{"compound": "L12 Pt3Sn", "method": "PET-OMAD-S (machine-learned potential)", "frequency of the lowest Γ-point optical mode (negative values denote imaginary frequencies) [cm^-1]": 92.06, "directionally averaged linear coefficient of thermal expansion (CTE) at 300 K [10⁻⁶/K]": 10.94, "Grüneisen γ(300 K)": 2.678, "molar heat capacity at constant pressure and 300 K [J/(mol K)]": 99.80, "standard entropy at 298.15 K [J/(mol K)]": 173.36}
{"compound": "Si2N2O", "space_group": "Cmc21", "system": "at 12 GPa", "observed": "Si2N2O (Cmc21) at ambient pressure: linear thermal expansion coefficient 4.3 10⁻⁶/K (ceramic, 298 to 1273 K); Si2N2O (sinoite, Cmc21) at ambient pressure: standard entropy 45.35 J/(mol K) (298.15 K)", "method": "PBEsol", "frequency of the lowest Γ-point optical mode (negative values denote imaginary frequencies) [cm^-1]": 209.6, "directionally averaged linear coefficient of thermal expansion (CTE) at 300 K [10⁻⁶/K]": 2.662, "Grüneisen γ(300 K)": 0.382, "molar heat capacity at constant pressure and 300 K [J/(mol K)]": 66.85, "standard entropy at 298.15 K [J/(mol K)]": 51.05}
{"compound": "NbFeSb half-Heusler", "system": "at 12 GPa", "observed": "NbFeSb (F-43m) at ambient pressure: linear thermal expansion coefficient 9 10⁻⁶/K (polycrystal, 99% dense, 300 to 1073 K, push-rod dilatometer)", "method": "PBEsol", "frequency of the lowest Γ-point optical mode (negative values denote imaginary frequencies) [cm^-1]": 235.3, "directionally averaged linear coefficient of thermal expansion (CTE) at 300 K [10⁻⁶/K]": 4.903, "Grüneisen γ(300 K)": 1.501, "molar heat capacity at constant pressure and 300 K [J/(mol K)]": 67.68, "standard entropy at 298.15 K [J/(mol K)]": 77.46}
{"compound": "antifluorite Mg2Si", "observed": "linear thermal expansion coefficient 14.8 10⁻⁶/K (CaF2 type), Grüneisen parameter 1.32 (high-temperature value, thermal expansion), heat capacity 70.29 J/(mol K) (290 to 373 K, mean over 17-100 C), standard entropy 18 cal/(mol K) (298 K)", "method": "PBEsol", "frequency of the lowest Γ-point optical mode (negative values denote imaginary frequencies) [cm^-1]": 259.7, "directionally averaged linear coefficient of thermal expansion (CTE) at 300 K [10⁻⁶/K]": 14.02, "Grüneisen γ(300 K)": 1.347, "molar heat capacity at constant pressure and 300 K [J/(mol K)]": 68.55, "standard entropy at 298.15 K [J/(mol K)]": 76.26}
{"compound": "perovskite KMgF3", "space_group": "Pm-3m, No. 221", "observed": "Grüneisen parameter 1.6", "method": "LDA", "frequency of the lowest Γ-point optical mode (negative values denote imaginary frequencies) [cm^-1]": 160.2, "directionally averaged linear coefficient of thermal expansion (CTE) at 300 K [10⁻⁶/K]": 15.98, "Grüneisen γ(300 K)": 1.445, "molar heat capacity at constant pressure and 300 K [J/(mol K)]": 108.00, "standard entropy at 298.15 K [J/(mol K)]": 117.15}
{"compound": "hcp Hf", "system": "at 3 GPa", "observed": "Hf (P63/mmc) at ambient pressure: Grüneisen parameter 0.98, heat capacity 25.7 J/(mol K) (298.15 K, evaluated compilation); Hf (hcp, P63/mmc) at ambient pressure: linear thermal expansion coefficient 6 10⁻⁶/K (273 to 373 K); Hf (hexagonal, P63/mmc) at ambient pressure: standard entropy 43.5 J/(mol K) (298 K)", "method": "PBEsol", "frequency of the lowest Γ-point optical mode (negative values denote imaginary frequencies) [cm^-1]": 77.89, "directionally averaged linear coefficient of thermal expansion (CTE) at 300 K [10⁻⁶/K]": 5.650, "Grüneisen γ(300 K)": 1.072, "molar heat capacity at constant pressure and 300 K [J/(mol K)]": 25.11, "standard entropy at 298.15 K [J/(mol K)]": 44.27}
{"compound": "ScGaN2", "space_group": "P3m1", "method": "PET-OMAD-S (machine-learned potential)", "frequency of the lowest Γ-point optical mode (negative values denote imaginary frequencies) [cm^-1]": 142.6, "directionally averaged linear coefficient of thermal expansion (CTE) at 300 K [10⁻⁶/K]": 3.619, "Grüneisen γ(300 K)": 0.695, "molar heat capacity at constant pressure and 300 K [J/(mol K)]": 74.08, "standard entropy at 298.15 K [J/(mol K)]": 70.36}
{"compound": "tetragonal Ga2AlSb3", "space_group": "I-4m2, No. 119", "method": "PBEsol", "frequency of the lowest Γ-point optical mode (negative values denote imaginary frequencies) [cm^-1]": 49.31, "directionally averaged linear coefficient of thermal expansion (CTE) at 300 K [10⁻⁶/K]": 5.690, "Grüneisen γ(300 K)": 0.663, "molar heat capacity at constant pressure and 300 K [J/(mol K)]": 141.24, "standard entropy at 298.15 K [J/(mol K)]": 221.82}
{"compound": "MgZnTe2", "space_group": "P3m1", "method": "PET-OMAD-S (machine-learned potential)", "frequency of the lowest Γ-point optical mode (negative values denote imaginary frequencies) [cm^-1]": 36.76, "directionally averaged linear coefficient of thermal expansion (CTE) at 300 K [10⁻⁶/K]": 4.169, "CTE perpendicular to c at 300 K [10⁻⁶/K]": 14.06, "αc at 300 K [10⁻⁶/K]": -15.61, "Grüneisen γ(300 K)": 0.396, "molar heat capacity at constant pressure and 300 K [J/(mol K)]": 95.12}
{"compound": "cubic MgAg2Al", "space_group": "Fm-3m, No. 225", "method": "PBEsol", "frequency of the lowest Γ-point optical mode (negative values denote imaginary frequencies) [cm^-1]": 93.58, "directionally averaged linear coefficient of thermal expansion (CTE) at 300 K [10⁻⁶/K]": 19.63, "Grüneisen γ(300 K)": 2.324, "molar heat capacity at constant pressure and 300 K [J/(mol K)]": 98.56, "standard entropy at 298.15 K [J/(mol K)]": 148.36}
{"compound": "MoHfC2", "space_group": "P-3m1", "method": "PET-OMAD-S (machine-learned potential)", "frequency of the lowest Γ-point optical mode (negative values denote imaginary frequencies) [cm^-1]": 115.1, "directionally averaged linear coefficient of thermal expansion (CTE) at 300 K [10⁻⁶/K]": 8.718, "CTE perpendicular to c at 300 K [10⁻⁶/K]": 12.12, "αc at 300 K [10⁻⁶/K]": 1.907, "Grüneisen γ(300 K)": 2.417, "molar heat capacity at constant pressure and 300 K [J/(mol K)]": 79.52}
{"compound": "cubic LuRh3B", "space_group": "Pm-3m, No. 221", "method": "PBEsol", "frequency of the lowest Γ-point optical mode (negative values denote imaginary frequencies) [cm^-1]": 114.3, "directionally averaged linear coefficient of thermal expansion (CTE) at 300 K [10⁻⁶/K]": 7.350, "Grüneisen γ(300 K)": 1.788, "molar heat capacity at constant pressure and 300 K [J/(mol K)]": 111.30, "standard entropy at 298.15 K [J/(mol K)]": 150.20}